DFT results

| crystal | space group | functional | result | lab value |
|---|---|---|---|---|
| GaAlSb2 | R3m | DFT (PBEsol) | softest optical mode frequency at q = 0 (negative if unstable) 44.66 cm⁻¹; C_p at 300 K 93.48 J/(mol K) | - |
| Al5As4Sb | I-4m2, #119 | r2SCAN meta-GGA | softest optical mode frequency at q = 0 (negative if unstable) 64.65 cm⁻¹; mean linear thermal expansivity at 300 K 3.996 ×10⁻⁶ K⁻¹; Grüneisen parameter at 300 K 0.561; C_p at 300 K 221.6 J/(mol K); entropy (298.15 K) 284.1 J/(mol K) | - |
| Cd2MgS2Se | Imm2, #44 | r2SCAN meta-GGA | softest optical mode frequency at q = 0 (negative if unstable) 50.25 cm⁻¹; mean linear thermal expansivity at 300 K 3.776 ×10⁻⁶ K⁻¹; Grüneisen parameter at 300 K 0.435; C_p at 300 K 138.60 J/(mol K); entropy (298.15 K) 210.42 J/(mol K) | - |
| monoclinic Ga2S3 | Cc | PET-OMAD-S (machine-learned potential) | softest optical mode frequency at q = 0 (negative if unstable) 69.58 cm⁻¹; mean linear thermal expansivity at 300 K 16.02 ×10⁻⁶ K⁻¹; Grüneisen parameter at 300 K 0.859; C_p at 300 K 112.75 J/(mol K); entropy (298.15 K) 145.05 J/(mol K) | heat capacity 24.999 cal/(mol K) (298 K), standard entropy 142.8 J/(mol K) (monoclinic ordered metal-deficient zinc blende, powder, 298 K, integration of measured heat capacity) |
| naumannite (Ag2Se) | - | r2SCAN meta-GGA | softest optical mode frequency at q = 0 (negative if unstable) 28.51 cm⁻¹; mean linear thermal expansivity at 300 K 17.36 ×10⁻⁶ K⁻¹; Grüneisen parameter at 300 K 1.642; C_p at 300 K 75.21 J/(mol K); entropy (298.15 K) 148.41 J/(mol K) | linear thermal expansion coefficient 35.4 10⁻⁶/K (α, orthorhombic, 298 K), heat capacity 81.76 J/(mol K) (298 K), standard entropy 153.1 J/(mol K) (α, 298 K, second law, from vapour pressures at 1070-1170 K, Knudsen effusion mass spectrometry) |
| AuPb | P21/m | DFT (PBEsol) | softest optical mode frequency at q = 0 (negative if unstable) 29.23 cm⁻¹; mean linear thermal expansivity at 300 K 17.07 ×10⁻⁶ K⁻¹; Grüneisen parameter at 300 K 2.135; C_p at 300 K 51.64 J/(mol K); entropy (298.15 K) 113.60 J/(mol K) | - |
| In2Ga2P3Sb | Cmm2 | r2SCAN meta-GGA | softest optical mode frequency at q = 0 (negative if unstable) 62.31 cm⁻¹; mean linear thermal expansivity at 300 K 5.275 ×10⁻⁶ K⁻¹; Grüneisen parameter at 300 K 0.701; C_p at 300 K 182.96 J/(mol K); entropy (298.15 K) 257.36 J/(mol K) | - |
| Al3InP4 | Pm, #6 | PET-OMAD-S (machine-learned potential) | softest optical mode frequency at q = 0 (negative if unstable) 60.36 cm⁻¹; mean linear thermal expansivity at 300 K 3.926 ×10⁻⁶ K⁻¹; Grüneisen parameter at 300 K 0.560; C_p at 300 K 170.32 J/(mol K); entropy (298.15 K) 192.96 J/(mol K) | - |